Computed values

r2SCAN meta-GGA run on hexagonal YN (P6₃/mmc, No. 194) finished: volume = 17.2 Å³ per atom; vs experiment: YN (Fm-3m): volume = 14.65 Å³/atom (diffraction)
r²SCAN+rVV10 run on trigonal RbHgUCl₆ (P-31c, No. 163) finished: volume = 35.0 Å³ per atom
r2SCAN meta-GGA run on hexagonal TaSi₂ finished: volume = 14.4 Å³ per atom; vs experiment: volume = 14.47 Å³/atom (diffraction)
r2SCAN meta-GGA run on Pb5SnSe6 (P-3m1), +3% uniaxial strain along [0001] finished: volume = 29.4 Å³ per atom
r2SCAN meta-GGA run on orthorhombic Mg₃(SO₄)₂(SeO₄) (Cmcm, No. 63) finished: volume = 11.4 Å³ per atom
r2SCAN meta-GGA run on cubic Cu₃Ru₄O₁₂ (Im-3, No. 204) finished: volume = 10.4 Å³ per atom
rev-vdW-DF2 run on rhombohedral Ta₄W (R-3m, No. 166) finished: volume = 17.5 Å³ per atom
r2SCAN meta-GGA run on orthorhombic HfZrNi₂Au (Cmmm, No. 65) finished: volume = 16.0 Å³ per atom
HSE06 hybrid DFT run on monoclinic LaMoN₃ (P2₁/m, No. 11), biaxial ε_∥ = -2%, (001) plane finished: volume = 16.4 Å³ per atom
DFT (PBEsol) run on CmPt2 (Fd-3m), at 3 GPa finished: volume = 18.2 Å³ per atom
r²SCAN+rVV10 run on cubic pyrochlore Pb₂Ta₂O₇ finished: volume = 13.9 Å³ per atom
rev-vdW-DF2 run on GeGaAsS (P3m1) finished: volume = 23.2 Å³ per atom
r2SCAN meta-GGA run on trigonal KLiVF₆ (P312, No. 149) finished: volume = 13.0 Å³ per atom
r2SCAN meta-GGA run on rhombohedral In₂Al₃AsBi₄ (R3m, No. 160) finished: volume = 32.6 Å³ per atom
PET-MAD-S 1.6 (machine-learned potential) run on orthorhombic Rb₂NbSeI₂Br₃ (Fmm2, No. 42) finished: volume = 35.6 Å³ per atom
r²SCAN+rVV10 run on tetragonal ZnGaAlTe₄ (I-4, No. 82) finished: volume = 30.2 Å³ per atom
r²SCAN0 run on spinel Ag₂WO₄ finished: volume = 14.6 Å³ per atom
SevenNet-l3i5 (machine-learned potential) run on monoclinic Rb₂Na₂ThO₄ (C2/m, No. 12) finished: volume = 20.2 Å³ per atom
r2SCAN meta-GGA run on monoclinic CuIr₂O₅ (P2/m, No. 10) finished: volume = 10.9 Å³ per atom
MACE-MPA-0 (machine-learned potential) run on zinc-blende Si₀.₅Ge₀.₅, -2.4% [001] uniaxial strain finished: volume = 21.5 Å³ per atom
r2SCAN meta-GGA run on Y2BiO2 (I4/mmm) finished: volume = 20.2 Å³ per atom
r2SCAN meta-GGA run on Cu3SiS4 (I-42m) finished: volume = 17.4 Å³ per atom
DFT (PBEsol) run on TaNb3N4O4 (C2) finished: volume = 13.0 Å³ per atom
DFT (PBEsol) run on 2H-CuGaO₂ (P6₃/mmc, No. 194) finished: volume = 10.9 Å³ per atom; vs experiment: CuGaO2 (R-3m): volume = 11.32 Å³/atom (diffraction)
Stillinger-Weber (force field) run on tetragonal Cd₂Hg₂ZnSe₅ (I-4m2, No. 119), -2% [001] uniaxial strain finished: volume = 26.6 Å³ per atom
r2SCAN meta-GGA run on hexagonal MgTiB₄ (P6/mmm, No. 191) finished: volume = 9.0 Å³ per atom
r2SCAN meta-GGA run on Pt2InSb (P-6m2) finished: volume = 20.4 Å³ per atom
r²SCAN+rVV10 run on cubic ordered AlSb₀.₇₅As₀.₂₅ (P-43m, No. 215) finished: volume = 27.5 Å³ per atom
r2SCAN meta-GGA run on monoclinic Y₂CoZn₃ (Cm, No. 8) finished: volume = 19.1 Å³ per atom
DFT (PBEsol) run on orthorhombic Nb₄Pt₃Rh (Pmmm, No. 47) finished: volume = 15.7 Å³ per atom
r2SCAN meta-GGA run on La2YCoSn (P4/mmm) finished: volume = 28.3 Å³ per atom
r2SCAN meta-GGA run on cubic Ti₆PtSb (Pm-3, No. 200) finished: volume = 16.7 Å³ per atom